Computed values

Sr2In2O5(100) [Ima2] on a NiO(100) [Fm-3m] substrate
functional: r2SCAN+rVV10
shortest distance across: 1.94 Å

Ag4TeSe2 (space group P1)
functional: r²SCAN
elastic constant (C45): 3.4 GPa
elastic constant (C46): 0.5 GPa
elastic constant (C56): -0.8 GPa

CsNa2Ge17 (space group Fd-3m)
functional: r²SCAN
volume: 23.6 Å³/atom

DyVO4 (space group I41/amd), on the r2SCAN structure
functional: PBEsol-1/2
remark: 4f levels left out
computed least direct gap: 4.21 eV
experiment: band gap 3.65 eV (powder, diffuse reflectance)

Sr2ScGaSe5 (space group Cmc21)
functional: r2SCAN and r2SCAN+rVV10
static dielectric constant: 14.1

intermetallic RuPt (space group R-3m)
functional: OFR2
density of states within about 0.4 eV of the Fermi level: 1.325 states/eV per atom

TiNb2Mo3 (space group Cmmm), +1.5% biaxial strain in the (010) plane, other dimensions held
functional: PBEsol+DMFT
largest lasting moment of a d shell in the paramagnet: 0.162 μB
largest instantaneous moment of a d shell: 1.777 μB
mass enhancement of the quasiparticles: 1.137

MoOCl4 (space group I4), F substituting for O, 1 in 4
functional: PBEsol+DMFT
largest lasting moment of a d shell in the paramagnet: 0.514 μB
largest instantaneous moment of a d shell: 1.705 μB

Bi2Se3 (bismuth selenide) (space group P21/m)
functional: r2SCAN + spin-orbit coupling
r2SCAN gap with the coupling: 0.54 eV
experiment: Bi2Se3 (tetradymite, R-3m): band gap 0.27 eV (298 K)

CaTlSbBr2F4 (space group C2)
functional: r²SCAN
remark: without LO-TO splitting
highest zone-center phonon: 393 cm-1

Ca4MgCdNiS7 (space group R3m)
functional: r²SCAN
gain of a spin spiral over the lowest collinear order: 1.8 meV per magnetic atom
twist of the spin spiral: 240 ° per nm
period of the spin spiral: 15 Å
angle from collinear of the spiral's nearest spins that turn: 87 °

TiGeAs (space group P4/nmm)
functional: r²SCAN
colour CIELAB (L*): 76
colour CIELAB (a*): 2
colour CIELAB (b*): -5
colour CIELAB (C*): 5